Computed values

We ran r2SCAN+rVV10 on SrCaCuAl (R3m, #160) and found that its volume is 31 Å³/atom.

We ran DFT-r2SCAN on KTlPb2Br6 (R3) and found that its volume is 39 Å³/atom.

When MnCoNi₂ (Pmmm, #47) (-1.5% (001) biaxial strain) is calculated with MACE-MPA-0 (machine-learned potential), the volume is 11 Å³/atom.

When Ti₆Mn₄FeRu (I4/mmm, #139) is calculated with DFT-PBEsol, the volume is 13 Å³/atom.

When YAg₃Al (P2₁/m, #11) is calculated with DFT-r2SCAN, the volume is 20 Å³/atom.

When Rh₂CuSi (P4/mmm, #123) is calculated with DFT-r2SCAN, the volume is 13 Å³/atom.

We ran DFT-r2SCAN on RbCuZnS₂ (Cmme, #67) and found that its volume is 23 Å³/atom.

We ran r2SCAN0 on Pt2Hf3O10 (C2/m) and found that its volume is 12 Å³/atom.

We ran DFT-r2SCAN on Y₃Zr₄ (P6₃/m, #176) and found that its volume is 27 Å³/atom.

When Cs₂TiI₂Br₄ (I4/mmm, #139) is calculated with r2SCAN+rVV10, the volume is 36 Å³/atom.

We ran r2SCAN+rVV10 on CdZn₃Sb₈O₁₆ (P2, #3) and found that its volume is 16 Å³/atom.

We ran r2SCAN+rVV10 on NaCl-type SnSb and found that its volume is 28 Å³/atom. Measurements on it find a volume of 28.79 Å³/atom (diffraction).